Simulation summary

r2SCAN+U predicts that BaGd2CuO5 (space group Pnma) has a maximum spin moment within an atomic sphere of 6.87 Bohr magnetons and an energy by which the best altermagnetic configuration is favored over the best non-altermagnetic one of -1.8 meV per magnetic atom.
r2SCAN with spin–orbit coupling gives orthorhombic AgNb₃O₈ (space group #72) a Seebeck coefficient at zero doping and T = 900 K of -541 μV/K.
r²SCAN gives tetragonal La₂Ni₃CuSb₄ (space group #115) an average net Bader charge per La atom of 1.54 e, an average net Bader charge per Ni atom of -0.41 e, an average net Bader charge per Cu atom of -0.16 e and an average net Bader charge per Sb atom of -0.42 e.
r2SCAN with spin–orbit coupling gives FrBiO2 (space group C2/c) a valence-band spin splitting of 0.00 meV, a spin-splitting parameter α of the valence band of 0.00 eV Å, a spin splitting of the conduction band of 0.00 meV and a spin-splitting coefficient α for conduction electrons of 0.00 eV Å.
r2SCAN with spin–orbit coupling gives orthorhombic AgPS (space group #62) (remark: The undoped crystal's own electrons and holes change the coefficient by 10 μV/K or more up to 10¹⁹ per cm³ at 600 K and up to 10²⁰ at 900 K, and the second set's often at heavier doping and lower temperature too. Those values, of which some even have their sign reversed, hang on the gap, and on giving electrons and holes the same relaxation time. r2SCAN usually makes a gap too narrow. HSE06 gives these bands a gap of 0.89 eV) a Seebeck coefficient at zero doping and T = 300 K of -38 μV/K, a Seebeck coefficient at zero doping and T = 600 K of -73 μV/K and a Seebeck coefficient at zero doping and T = 900 K of -82 μV/K.
r²SCAN predicts that the cubic HoZr₃Ir₂ (111) surface (space group #227) has a surface formation energy of 1.45 J/m².
HSE06 predicts that orthorhombic Ba₄CoNbO₈ (space group #65) has a calculated energy gap of 3.09 eV.
r2SCAN+rVV10 with HSE06 band edges predicts that interstitial H in RbNaS (space group P4/nmm) has a N_unpaired (q = +1) of 0.00, a N_unpaired (q = 0) of 1 and a N_unpaired (q = -1) of 0.00.
r2SCAN with HSE06 band edges predicts that a C dopant on an O site in ferroelectric orthorhombic ZrO₂ (Wyckoff site 4a, x = 0.13, y = 0.43, z = 0.36) (remark: further charges may be stable) has an E(+1/−1) - E_VBM of 2.97 eV, an E_CBM - E(+1/−1) of 2.53 eV, an E(−1/−2) - E_VBM of 3.26 eV and an E_CBM - E(−1/−2) of 2.24 eV.
r²SCAN gives monoclinic CaMg₅S₆ (space group #12) a cv at 298 K of 0.765 kJ/(kg K).
r2SCAN+rVV10 with HSE06 band edges predicts that the chalcopyrite AgAlTe₂(110)/cubic InAs(110) heterojunction (remark: not checked against measurements) has a VBO (AgAlTe₂ relative to InAs) of -0.23 eV and a CBO (AgAlTe₂ relative to InAs) of 1.44 eV.
As measured, Ca3SiO5 (alite) has a density of 3.21 g/cm³. r²SCAN gives hexagonal Ca₃SiO₅ (space group #186) a formation energy relative to the convex hull of 28 meV/atom, a cohesive energy per atom of 6.07 eV per atom and a ρ_calc of 3.10 g/cm³.
r2SCAN+U+rVV10 gives tetragonal CsMnBr₂Cl (space group #123) an electron occupation of the 3p subshell per chlorine atom of 5.7 and a centre of gravity of the occupied Cl 3p states with respect to the top of the valence band of -1.81 eV.
r²SCAN predicts that Na3SnSi3O9F (space group C2/m) has an average self-force constant of Na of 61 N/m, an average self-force constant of Sn of 454 N/m, an average self-force constant of Si of 763 N/m, an average self-force constant of O of 338 N/m and an average self-force constant of F of 80 N/m.
HSE06 predicts that interstitial S in BiScS3 (space group P21/m) (remark: further charges may be stable) has an E(+2/0) - E_VBM of 0.59 eV, an E_CBM - E(+2/0) of 1.22 eV, an E(0/−2) - E_VBM of 1.39 eV and an E_CBM - E(0/−2) of 0.42 eV.
PBEsol predicts that tetragonal Ti₂TaRh₃ (space group #123) has a lowest optical phonon frequency at Γ (imaginary shown as negative) of 73.62 cm-1.
r2SCAN+U predicts that triclinic In₇GeV₈O₂₈ (space group #1) has a net spin moment of 0.00 μB/atom.
r²SCAN gives the 193Ir nuclear gamma resonance (NGR) spectrum of cubic NbIrCuAl (space group #216) an Ir isomer shift relative to Ir metal of 1.33 mm/s and an electric quadrupole splitting at the iridium nucleus of 0.00 mm/s.
r²SCAN gives tetragonal Ca₃ScGa₄ (space group #123) an electron occupation of the 3d subshell per scandium atom of 1.8, a centroid of the occupied Sc 3d PDOS (EF = 0) of -1.87 eV, an electron occupation of the 4s subshell per gallium atom of 1.5, a centroid of the occupied Ga 4s PDOS (EF = 0) of -6.03 eV, an electron occupation of the 4p subshell per gallium atom of 2.6 and a centroid of the occupied Ga 4p PDOS (EF = 0) of -1.77 eV.
r²SCAN predicts that hexagonal Zr₃Ti₂Ni₃ (space group #193) has an average net Bader charge per Zr atom of 1.13 e, an average net Bader charge per Ti atom of 1.03 e and an average net Bader charge per Ni atom of -1.82 e.
r2SCAN with spin–orbit coupling predicts that cubic MnAuZn₂ (space group #225) has a μ₀M_spin of 0.80 T.
r²SCAN predicts that NASICON-type CaHf₄(PO₄)₆ has a single-crystal elastic constant C15 of 0.6 GPa.
r²SCAN predicts that LiLaMg2 (space group Cmcm) has a ρ_calc of 3.08 g/cm³, an E_hull (compound itself excluded from the hull) of 68 meV/atom, a cohesive energy per atom of 2.28 eV per atom and an electronic density of states at the Fermi level N(EF) of 0.63 per eV per atom.
Experimentally, BeO (P42/mnm) has a volume of 6.97 Å³/atom (diffraction). r2SCAN+rVV10 gives β-BeO a mean atomic volume of 7.1 Å^3/atom.
PBEsol predicts that monoclinic Ga₄SnO₈ (space group #12) has a shear modulus (VRH average) of 67.00 GPa, a VRH Young's modulus of 175.5 GPa, a polycrystalline Poisson's ratio ν (Hill average) of 0.310, a polycrystalline longitudinal sound velocity of 6.490 km/s and a speed of sound (shear waves, polycrystal) of 3.406 km/s.
r²SCAN gives tetragonal Ca₂IrIn₈ (space group #123) an electron occupation of the 5d subshell per iridium atom of 8.2, a centroid of the occupied Ir 5d PDOS (EF = 0) of -2.56 eV, an electron occupation of the 5s subshell per indium atom of 1.2, a centroid of the occupied In 5s PDOS (EF = 0) of -5.42 eV, an electron occupation of the 5p subshell per indium atom of 2.1 and a centroid of the occupied In 5p PDOS (EF = 0) of -3.01 eV.
PBEsol predicts that tetragonal LaNiRuGe₂ (space group #119) (remark: without LO-TO splitting) has a highest Γ-point phonon frequency of 281 cm-1.
r2SCAN+rVV10 predicts that monoclinic Zr₂AsSe₆ (space group #12) has a mean atomic volume of 25.4 Å^3/atom.
Experimentally, MgTiO3 (R-3) has a refractive index of 2.19 (geikielite (hexagonal), mean index). HSE06+BSE predicts that geikielite (MgTiO3) (space group R-3) has a ground-state direct-exciton binding energy of 0.953 eV, an E_opt (first bright exciton) of 4.418 eV and a n(589 nm) with excitonic effects of 2.222.
Experimentally, CdSO4 (Pmn21) has a volume of 12.12 Å³/atom (diffraction). PBEsol gives tetragonal CdSO₄ (space group #82) a mean atomic volume of 17.7 Å^3/atom.
r²SCAN predicts that trigonal HgZn₃STe₃ (space group #156) ((10-10) in-plane biaxial strain of +2.4%, no out-of-plane cell relaxation) (remark: without LO-TO splitting) has a highest Γ-point phonon frequency of 286 cm-1.
r2SCAN shifted to the HSE06 gap gives Sr7Re4O19 (space group C2/m) a static index of refraction (electronic only) of 3.35, an electronic dielectric constant of 11.2, a refractive index at 589 nm of 0.80, a long-wavelength birefringence of 1.020, a Δn at 589 nm of 0.895 and a photon energy hν at the 1 per micron onset of direct absorption of 1.18 eV.